Calculated properties

a learned potential, harmonic, at constant volume, on a structure that the potential relaxed and DFT didn't gives Hf<sub>2</sub>Ta<sub>3</sub>Re in #166 a MLIP harmonic C<sub>V</sub>(298 K) of 144.6 J/(mol K).
PET-OMAD-S (machine-learned potential) predicts that Ga<sub>2</sub>PN in #156 has a lowest q = 0 optical phonon frequency ν<sub>opt</sub> (minus sign if imaginary) of 90.56 1/cm, a direction-averaged CLTE at 300 K of 5.508 ppm/K, an α<sub>⊥c</sub>(300 K) of 2.287 ppm/K, a linear thermal expansion coefficient parallel to the c axis at 300 K of 11.95 ppm/K, a Grüneisen γ(300 K) of 0.804 and a constant-pressure heat capacity at 300 K of 82.80 J/(mol K).
When Au (Fm-3m) at ambient pressure is measured, the linear thermal expansion coefficient is 14.2 10⁻⁶/K (298 K, CRC Handbook value), the Grüneisen parameter is 3.17 (298 K, heat capacity taken from Debye model, expansion and bulk modulus), the heat capacity is 25.4 J/(mol K) (298.15 K, evaluated compilation) and the standard entropy is 11.4 cal/(mol K) (298 K, third-law calorimetry). PBEsol predicts that Au (under 3 GPa) has a direction-averaged CLTE at 300 K of 12.99 ppm/K, a Grüneisen γ(300 K) of 3.059, a constant-pressure heat capacity at 300 K of 25.53 J/(mol K) and a S at 298.15 K of 46.89 J/(mol K).
PET-MAD, harmonic, at constant volume, on a structure that the potential relaxed and DFT didn't gives NaCa4LaN2 in R-3m a MLIP harmonic C<sub>V</sub>(298 K) of 184.0 J/(mol K).
r²SCAN+rVV10, harmonic predicts that Cd3ZnSe4 in I-42m has an upper edge divided by lower edge of the lowest-frequency gap in the r2SCAN phonon spectrum (set to 1 without a gap) of 1.09, a r2SCAN ZPE of 24.4 meV per atom and a S<sub>vib</sub>(298 K, r2SCAN) of 329.6 J/(mol K).
PET-OMAD-S (machine-learned potential) gives Al<sub>2</sub>SbP in #115 a direction-averaged CLTE at 300 K of 3.626 ppm/K, a Grüneisen γ(300 K) of 0.474, a constant-pressure heat capacity at 300 K of 87.72 J/(mol K) and a S at 298.15 K of 110.08 J/(mol K).
When AlN (P63mc) is measured, the linear thermal expansion coefficient is 4.2 10⁻⁶/K (hexagonal), the heat capacity is 29.2 J/(mol K) and the standard entropy is 20.8 J/(mol K) (298 K). LDA predicts that AlN has a direction-averaged CLTE at 300 K of 2.738 ppm/K, a Grüneisen γ(300 K) of 0.713, a constant-pressure heat capacity at 300 K of 30.08 J/(mol K) and a S at 298.15 K of 20.26 J/(mol K).
In experiments on Ta (Im-3m), the linear thermal expansion coefficient is 6.6 10⁻⁶/K (293 K, selected literature value), the Grüneisen parameter is 1.75 (from cV/beta extrapolated to 0 K), the heat capacity is 25 J/(mol K) (bcc, 293 K) and the standard entropy is 41.45 J/(mol K) (bcc, 298 K). PBEsol gives bcc Ta a direction-averaged CLTE at 300 K of 6.625 ppm/K, a Grüneisen γ(300 K) of 1.761, a constant-pressure heat capacity at 300 K of 25.43 J/(mol K) and a S at 298.15 K of 41.26 J/(mol K).